Computed values

* 15% WS$_2$-alloyed MoS$_2$:P (N_P = 10^17.95 cm⁻³, T$_{growth}$ = 650 °C, anion share = 0.67): HSE06 defect energies in mass action (remark: in holes, at the solubility limit) base-10 logarithm of the doping limit per cm³ 16.23
* trigonal MoIr in P$\bar{3}$m1, #164: DFT-PBEsol calculated band gap 0.00 eV [experiment: MoIr (Pmma): band gap 0 eV (a metal, no gap)]
* Mg4TlAg3 in Im-3m: DFT (LDA) formation enthalpy -0.20 eV/atom
* AgI2 in C2/m: DFT-HSE06 calculated E$_g$^dir 1.93 eV
* tetragonal TiTa$_2$Ru$_3$ in P4/mmm, #123: DFT-r2SCAN atomic volume 15.3 Å^3/atom
* cubic SrTe$_2$ in Pa$\bar{3}$, #205: PET-OMat-S+D3(BJ) (machine-learned potential) atomic volume 39.8 Å^3/atom
* hexagonal LiBC in P6$_3$/mmc, #194: AFQMC on cohesion (against r2SCAN) auxiliary-field quantum Monte Carlo correction to the cohesive energy -0.09 eV/atom
* cubic NaAg$_2$MoF$_6$ in Fm$\bar{3}$m, #225: r2SCAN+U ρ 5.18 g/cm³, E$_{compound}$ − E$_{competing}$ phases 138 meV per atom
* L12 SnNi$_3$ in Pm$\bar{3}$m, #221: DFT-PBE ρ 9.435 g/cm³, ⟨d$_{NN}$⟩ 2.637 Å, unit-cell edge length a 3.730 Å, avg. NN distance at the Sn site (12 neighbors) 2.637 Å [experiment: a = 3.735 Å (diffraction)]
* rhombohedral KBa$_4$B$_3$N$_6$ in R$\bar{3}$m, #166: an estimate of the light of Eu²⁺ (r2SCAN+U ΔSCF, scaled to measurement, and a learned potential's force constants for a structure that it relaxed and DFT didn't) estimated photon energy of the 5d–4f luminescence of divalent europium 1.88 eV
* cubic Li$_2$AuGe in F$\bar{4}$3m, #216: DFT-r2SCAN formation enthalpy -0.52 eV/atom
* hexagonal Ti in P6/mmm, #191, -1.5% biaxial strain parallel to (0001): DFT-PBEsol (0001) out-of-plane strain 0.709 %
* triclinic TeClF$_5$ in P1, #1: DFT-HSE06 calculated E$_g$^dir 4.91 eV
* monoclinic PbICl in C2/m, #12: r2SCAN+rVV10 lowest zone-center optical phonon frequency 28 cm⁻¹, maximum zone-center phonon frequency with LO-TO splitting 214 cm⁻¹, minimum principal static dielectric constant ε$_s$,min 18.66
* tetragonal TiWAl$_6$ in P4/mmm, #123: EAM (force field) (remark: doubtful: it relaxed to a cell whose proportions differ from the given one's by over 8%) lowest zone-centre optic mode frequency (negative when imaginary) 85.05 cm⁻¹
* hexagonal WHfC$_2$ in P$\bar{6}$m2, #187: DFT-PBEsol phonon resistivity ρ$_{ph}$ perpendicular to c at T = 300 K 14.76 uOhm cm, ρ$_c$ (phonon-limited, 300 K) 8.635 uOhm cm, electron-phonon coupling constant λ 0.451, electronic MFP λ$_e$ (T = 300 K) 10.56 nm
* CdI2-type CoI$_2$: r2SCAN+rVV10 calculated E$_g$^dir 1.07 eV
* monoclinic W$_2$TcAsSe$_5$ in Cm, #8: DFT-HSE06 calculated E$_g$^dir 1.55 eV
* tetragonal BiGaN$_2$ in P$\bar{4}$m2, #115: PET-MAD-S 1.6 (machine-learned potential) lowest zone-centre optic mode frequency (negative when imaginary) 126.6 cm⁻¹
* AsSbCl3I3 in P3, nanosheet, 1-layer: PBE+D3(BJ) cleavage energy E$_{cl}$ 0.17 J/m²
* Li2ZrN2 in P-3m1, +1.6% biaxial strain in the (0001) plane: GW (G0W0 from PBEsol) calculated direct band gap 3.494 eV
* tetragonal TiWRuIr in P4mm, #99: DFT-PBEsol lowest zone-centre optic mode frequency (negative when imaginary) 88.99 cm⁻¹
* rhombohedral Ge$_3$SiO$_8$ in R$\bar{3}$, #148: DFT-PBE calculated direct band gap 1.767 eV
* LiCuCr2O6 in R3: DFT-r2SCAN largest local moment 1.51 Bohr magnetons, magnetization 0.25 T, abs((N_↑ − N_↓)/(N_↑ + N_↓)) at E$_F$ 100 %
* tetragonal ZrTaC$_2$ in P4/mmm, #123: DFT-PBE θ$_D$ from elastic constants 635.4 K
* NV (charge state −1) in diamond with a C-13 isotope fraction of 3.55% under an applied strain of (−1.8, −1.8, −1.8)%: r2SCAN hyperfine tensors in a cluster-correlation expansion T$_2$* 0.327 µs, transverse relaxation time T$_2$ 0.267 ms
* monoclinic GePb$_3$C$_3$Sn in Pm, #6, +2% (100) biaxial strain, out-of-plane dimension fixed: DFT-PBEsol electronic DOS in a window of about ±0.2 eV centered on the Fermi energy 0.194 states/eV per atom, average in-plane stress (tensile positive) 3.399 GPa
* B20 PtGa: DFT-PBEsol atomic volume 14.7 Å^3/atom
* hexagonal RbAu$_3$ in P$\bar{6}$2m, #189: DFT-r2SCAN ρ 9.24 g/cm³, E$_{compound}$ − E$_{competing}$ phases 32 meV per atom, cohesive energy per atom 3.00 eV/atom, electronic DOS g(E$_F$) 0.28 per eV per atom
* monoclinic Hf$_3$SSe$_3$Te$_2$ in Cm, #8, free-standing 2D crystal, thickness of 2 layers: r2SCAN+D3(BJ) cleavage energy E$_{cl}$ 0.34 J/m²
* 4H-SnS2 in P63mc, sheet, 4 layers: DFT (LDA) cleavage energy E$_{cl}$ 0.17 J/m²
* tetragonal BaCdCl$_4$ in I4$_1$/a, #88: r2SCAN+rVV10 ρ 3.70 g/cm³, E$_{compound}$ − E$_{competing}$ phases 34 meV per atom, cohesive energy per atom 3.66 eV/atom